Computed values

Crystal  Symmetry  Case  Method  Remark  Result  experiment
Tl6SnBr8  Fm-3m  (100) surface  r2SCAN+rVV10  -  surface energy σ 0.16 J/m2  -
YCuSnTe3  P21/m, no. 11  -  r2SCAN+rVV10  -  Vzz at the Y nucleus -1.80 ×10²¹ V/m²; asymmetry parameter η of the Y EFG tensor 0.27; Vzz at the Cu nucleus 1.47 ×10²¹ V/m²; asymmetry parameter η of the Cu EFG tensor 0.07; magnitude of e²qQ/h at the Cu site 7.81 MHz; highest pure quadrupole resonance frequency of copper 3.91 MHz  -
LiBeSb  P63mc  -  r2SCAN  -  shear modulus of elasticity 51 GPa; Young's modulus of elasticity 118 GPa  -
Sr2MgCu2  P4/mbm, no. 127  -  r2SCAN  -  worst-axis ρ0λ 17.8 ×10⁻¹⁶ Ω m²  -
LaAuZnAs2  P3m1, no. 156  -  r2SCAN  elastically unstable  D_calc 8.03 g/cm3  -
Sr7LaGe2V6O24  R-3m, no. 166  double counting: following, bands: r2scan, kelvin: 600  r2SCAN+DMFT at 600 K, paramagnetic  -  DMFT gap in the paramagnetic phase 0.0 eV; DMFT long-time local moment along one axis in the paramagnetic state, maximum over sites 0.72 μB; largest equal-time local moment ⟨m_z²⟩^(1/2) from dynamical mean-field theory (DMFT) 1.62 μB  -
Sr2ZnTeO6  C2/m, no. 12  electron carriers  HSE06 + SOC  -  Seebeck coefficient at 600 K and a carrier concentration of 1e+18 cm⁻³ -447 μV K⁻¹; Seebeck coefficient at 600 K and a carrier concentration of 1e+19 cm⁻³ -253 μV K⁻¹; Seebeck coefficient at 600 K and a carrier concentration of 1e+20 cm⁻³ -93 μV K⁻¹  -
Hg3SeS2  P42/mnm  -  r2SCAN with spin-orbit coupling  -  signed inversion gap at the r2SCAN level (positive if normal, negative if inverted) -0.19 eV  -
Cu2Al3  P-3m1, no. 164  -1.6% biaxial strain in the (10-10) plane  r2SCAN  -  c-axis length 4.910 Å; D_calc 4.854 g/cm3; average nearest-neighbour interatomic distance 2.425 Å; shortest center-to-vertex distance in the Cu coordination polyhedron 2.410 Å; longest center-to-vertex distance in the Cu coordination polyhedron 2.916 Å; out-of-plane strain normal to (10-10) 1.270 %  unstrained Cu2Al3 (τ3, P-3m1): a = 4.106, c = 5.094 Å
Cs2NaAsO4  P21/m, no. 11  -  r2SCAN  -  cesium phonon band centre 66 cm-1; sodium phonon band centre 198 cm-1; arsenic phonon band centre 318 cm-1; oxygen phonon band centre 397 cm-1  -
In2TeSe  P-6m2, no. 187  -  rVV10  -  lowest zone-center optical phonon frequency (negative if imaginary) 18.91 cm-1  -
(011)-oriented PbS surface  Pnma, no. 62  terminated by S over Pb, from the bulk band edges  HSE06  -  surface electron affinity (EA) 3.41 eV  PbS (Fm-3m): surface electron affinity = 4.6 eV (300 K)
WPd2Ag  P4/mmm, no. 123  +0.75% biaxial strain in the (001) plane  PBEsol  without LO-TO splitting  maximum zone-center phonon frequency (no LO-TO splitting) 213 cm-1  -
Pb2O(OH)I  C2/m, no. 12  -  r2SCAN+rVV10  -  me* 0.56 m₀  -
Mn2HfSe6  C2/m, no. 12  at 300 K  r2SCAN+rVV10  -  single-grain lattice thermal conductivity κl (a axis, 100 nm grain) 1.2 W/mK; κL ∥ b (within one 100 nm grain) 8.1 W/mK; lattice thermal conductivity κL of an individual 100 nm crystallite along the c axis 2.0 W/mK  -
Sc2InAl  Fm-3m  -  r2SCAN  -  total magnetic moment per atom 0.00 μB per atom  -
TlReCl6  R-3, no. 148  -  r2SCAN  -  Curie point 236 K; MFA critical temperature Tc 310 K; Curie–Weiss θ 310 K; bandwidth of the spin-wave dispersion 159 meV  -
Mg2ScNbN4  P2/m  -  HSE06 + SOC  -  undoped conductivity σ divided by scattering time τ at 600 K 0.00013 ×10¹⁸ per Ω m s; undoped conductivity σ divided by scattering time τ at 900 K 0.0089 ×10¹⁸ per Ω m s  -
IrSbAs  P21/c, no. 14  -  r2SCAN + SOC  The undoped crystal's own electrons and holes change the coefficient by 10 μV/K or more up to 10¹⁸ per cm³ at 900 K, and the second set's often at heavier doping and lower temperature too. Those values hang on the gap, and on giving electrons and holes the same relaxation time. r2SCAN usually makes a gap too narrow. HSE06 gives these bands a gap of 1.22 eV  relaxation-time-normalized electrical conductivity of the undoped crystal along its most conductive axis at 600 K 0.0023 ×10¹⁸ per Ω m s; relaxation-time-normalized electrical conductivity of the undoped crystal along its most conductive axis at 900 K 0.090 ×10¹⁸ per Ω m s; σ2/τ (undoped, 600 K) 0.0016 ×10¹⁸ per Ω m s; σ2/τ (undoped, 900 K) 0.064 ×10¹⁸ per Ω m s; undoped electrical conductivity normalised by relaxation time τ (third principal axis, 600 K) 0.00085 ×10¹⁸ per Ω m s; undoped electrical conductivity normalised by relaxation time τ (third principal axis, 900 K) 0.038 ×10¹⁸ per Ω m s  -
(0001)-oriented 2H-WSe2 surface  -  terminated by Se over W, from the bulk band edges  HSE06  -  surface ionization potential 5.18 eV  surface ionisation energy = 5.3 eV ((0001) face, photoemission)
(010)-oriented C9H10CeNO12 surface  P-1, no. 2  terminated by a half layer of H over H, from the bulk band edges  r2SCAN+rVV10  -  surface ionization potential 4.25 eV  -
Au2ZrSn  I4/mmm, no. 139  Mössbauer signal from 119Sn nuclei  r2SCAN  -  Sn Mössbauer shift δ (w.r.t. CaSnO3 or SnO2) 2.04 mm/s; quadrupole splitting ΔEQ of Sn -2.18 mm/s; Vzz at the Sn nucleus 26.3 ×10²¹ V/m²; asymmetry parameter η of the Sn EFG tensor 0.00  -
AuSn3P  P21/m, no. 11  -  r2SCAN+rVV10  -  unscreened Drude plasma frequency ħω_p 4.85 eV; lowest of the three principal unscreened plasma energies 3.78 eV; energy of the lowest plasmon mode 14.48 eV; localized surface plasmon resonance quality factor −ε1/ε2 at 633 nm 0.23; solar absorptance αs (opaque) 36 %; T_lum (film thickness 10 nm) 21 %  -
AgCr(PO4)2  P-1, no. 2  at 300 K  r2SCAN+U  -  median phonon mean free path for heat conduction 19 nm; median group speed of heat-conducting phonon modes 2.8 km s⁻¹; median phonon lifetime (heat-carrying modes) 8.2 ps  -
KSn2Cl5  I4/mcm, no. 140  p-type conduction  r2SCAN + SOC  -  Seebeck coefficient at 600 K and a carrier concentration of 1e+18 cm⁻³ 718 μV K⁻¹; Seebeck coefficient at 600 K and a carrier concentration of 1e+19 cm⁻³ 520 μV K⁻¹; Seebeck coefficient at 600 K and a carrier concentration of 1e+20 cm⁻³ 322 μV K⁻¹; Seebeck coefficient at 600 K and a carrier concentration of 1e+21 cm⁻³ 128 μV K⁻¹  -
hexagonal MoN(10-10) on CuAu-I-type MnPt(001)  -  -  r2SCAN+rVV10  -  work of separation (WoS) 3.56 J/m2; minimum atom–atom distance between film and substrate 1.93 Å  -
SrBiS2F  P4/nmm, no. 129  p-type conduction  r2SCAN + SOC  The undoped crystal's own electrons and holes change the coefficient by 10 μV/K or more up to 10¹⁸ per cm³ at 600 K and up to 10¹⁹ at 900 K, and the second set's often at heavier doping and lower temperature too. Those values, of which some even have their sign reversed, hang on the gap, and on giving electrons and holes the same relaxation time. r2SCAN usually makes a gap too narrow. HSE06 gives these bands a gap of 0.70 eV  maximum power factor divided by relaxation time at 300 K 13 ×10¹⁰ W/(m K² s); maximum power factor divided by relaxation time at 600 K 21 ×10¹⁰ W/(m K² s); maximum power factor divided by relaxation time at 900 K 31 ×10¹⁰ W/(m K² s)  -
Y2O2(O2)  C2/m  -  r2SCANh  -  cell volume per atom 12.8 A^3/atom  Y2O2(O2) (P21/c): volume = 17.16 Å³/atom (diffraction)
NdNiGa  Pnma, no. 62  -  r2SCAN  -  N_5d(EF) of Nd in states/(eV·Nd atom) 0.66; N_3d(EF) of Ni in states/(eV·Ni atom) 0.57; N_4s(EF) of Ga in states/(eV·Ga atom) 0.024; N_4p(EF) of Ga in states/(eV·Ga atom) 0.50  -
C17H50Br  P1, no. 1  -  r2SCAN, for the best-conducting or the mean polarisation  above a zero of ε1 at 0.50 eV that is too damped to count  lowest plasmon energy (best-conducting or mean polarization) 2.35 eV  -
Sr2CuFeO3S  P4/nmm  neutral Fe vacancy, Fe-rich  r2SCAN  -  energy of formation with atoms fixed at their unrelaxed positions 6.76 eV  -
HfCuGe2  P4/nmm  -  PBEsol + SOC  -  critical temperature Tc (Coulomb pseudopotential μ* = 0.10) 0.93 K; critical temperature Tc (Coulomb pseudopotential μ* = 0.16) 0.15 K  -